Simulation summary

- Ca3Mo2O7 (Cc), double counting: fixed, bands: r2scan, kelvin: 600: r2SCAN+DMFT at 600 K with a fixed double counting, paramagnetic paramagnet's gap by DMFT 0.0 eV, paramagnet's largest lasting local moment along one axis by DMFT 1.27 μB, largest instantaneous local moment along one axis by DMFT 1.99 μB
- CaLa4Y2 (R-3m): DFT-r2SCAN log moment slope with log volume 1.04, hydrostatic bulk modulus 25.5 GPa
- IrSbP (P21/c), (010) face, 6.2 Å film: SevenNet-0 (machine-learned potential) surface energy 0.6 J/m2
- ordered Ga0.25Al1.75O3 (R-3), Dy_Ga defect: r2SCAN with HSE06 band edges zero phonon line (electron capture at charge +1) 6.23 eV, relaxation energy (electron capture at charge +1) 1.58 eV, mean phonon energy (electron capture at charge +1) 83 meV, lower bound on the Huang Rhys factor (electron capture at charge +1) 19.1, classical barrier to nonradiative capture (electron capture at charge +1) 3.43 eV, emission peak if radiative (electron capture at charge +1) 4.65 eV
- La0.7Sr0.3O1.35 on a 4H-SiC substrate: r2SCAN with hybrid band edges (remark: a learned potential made the glass) hole barrier 1.951 eV
- Sr2Pd5P2 (P4/mmm): DFT-r2SCAN interband ε2 (0.5 eV) 53, interband ε2 (0.75 eV) 39, interband ε2 (1 eV) 33, interband ε2 (1.25 eV) 24, interband ε2 (1.5 eV) 22, interband ε2 (2 eV) 17
- CaCoC2 (Amm2): DFT-r2SCAN density 4.10 g/cm³, energy above competing phases 62 meV/atom, cohesive energy 5.62 eV/atom
- BaPtOsO6 (P312): DFT-r2SCAN formation energy -1.5 eV/atom
- Cs2MoBr5I (I4mm): mBEEF (remark: doubtful: it includes the strain energy of another functional's geometry) formation energy -1.4 eV/atom
- C12H17N3O7 (P-1): r2SCAN+rVV10 volume 9 Å³/atom
- HfW4Se10 (P-3m1): r2SCAN+rVV10 lowest optical phonon at the zone centre (negative if imaginary) 12.80 cm⁻¹
- InMnVF6 (P312): MS-B86bl largest spin moment on one atom 4.610 μB
- strontium zirconium oxide (Cmcm): DFT-r2SCAN mean Bader basin volume (Sr) 16.6 Å³, mean Bader basin volume (Zr) 9.9 Å³, mean Bader basin volume (O) 14.4 Å³
- Sr2O(CN2) (R-3m), interstitial H, in the growth that favours it most: r2SCAN with HSE06 band edges formation energy with Fermi level at valence band top (charge +1) -1.07 eV, formation energy with Fermi level at valence band top (charge 0) 2.82 eV, formation energy with Fermi level at valence band top (charge -1) 4.72 eV
- AgBi2Se3Cl (P21/m), Vac_Se defect, site 2e at 0.69 0.25 0.59: DD-RSH-CAM (remark: further charges may be stable) transition level above valence band (+2/0) 0.77 eV, transition level below conduction band (+2/0) 0.40 eV
- Ca3CeTi4O12 (Pm): r2SCAN+U site moments (Ce) 0.89 μB
- C13H17BrClNO2 (P21): r2SCAN + SOC valence spin splitting 6 meV, conduction spin splitting 0.00 meV
- Ag3MgF7 (C2/m): DFT-r2SCAN mean Bader charge (Ag) 1.12 e, mean Bader charge (Mg) 1.79 e, mean Bader charge (F) -0.73 e
- V2Si2O7 (C2/m): PBEsol+DMFT largest lasting moment of a d shell in the paramagnet 1.970 μB, largest instantaneous moment of a d shell 2.140 μB
- In2MoO6 (P42/mnm), Nb_Mo defect: r2SCAN with HSE06 band edges emission width at 300 K (electron capture at charge 0) 0.58 eV
- SiNF (Pmn21), hole-type charge carriers: r2SCAN + SOC highest power factor over relaxation time (300 K) 10 ×10¹⁰ W/(m K² s), highest power factor over relaxation time (600 K) 29 ×10¹⁰ W/(m K² s), highest power factor over relaxation time (900 K) 47 ×10¹⁰ W/(m K² s)
- amorphous 58.5Al2O3·30.5SiO2·11Sc2O3: DFT-HSE06 (remark: a learned potential made the glass) calculated gap with tail states 5.495 eV
- ordered CuBr0.5Cl1.5 (C2/m): r2SCAN+U+rVV10 field gradient Vzz (Br) -24.6 ×10²¹ V/m², field gradient's asymmetry (Br) 0.03, quadrupole coupling size (Br) 184 MHz, highest NQR line (Br) 92.0 MHz
- AcH2I3 (C2/m): r2SCAN+rVV10 volume 38 Å³/atom
- Na3BS3 (C2/c), (10-1) surface, ending in Na over S: DFT-r2SCAN outer atoms move out from slab middle (Na) -0.08 Å
- layered perovskite strontium pyroniobate (Cmc21), (010) face, O-terminated, with Sr, O and Nb beneath: DFT-r2SCAN tensile surface stress averaged over directions 0.1 N/m
- ZrWSe2Te2 (P3m1): optB88-vdW volume 26 Å³/atom
- PbBeSiO4 (Cm): DFT-r2SCAN volume 13 Å³/atom
- diindium tritelluride (I41md), H_i defect, in the growth that favours it most: r2SCAN+rVV10 with HSE06 band edges formation energy with Fermi level in mid gap 1.67 eV
- yttrium monoaluminate (Ia-3): DFT-r2SCAN volume 12 Å³/atom; vs expt.: YAlO3 (P63/mmc): volume 12.34 Å³/atom (diffraction)
- olivine-type Mg2GeSe4, Se_i defect, in the growth that favours it most: r2SCAN with HSE06 band edges (remark: further charges may be stable) formation energy with Fermi level at valence band top (charge -2) 6.22 eV
- Ra2UO3N (Immm): DFT-r2SCAN sizes of spin moments (with spin-orbit coupling, U) 0.88 μB